Computed values

YNbO₄ (C2/m) | HSE | calculated electronic band gap 4.87 eV [observed: YNbO4 (monoclinic fergusonite, C2/c): band gap 4.55 eV (powder, UV-vis diffuse reflectance)]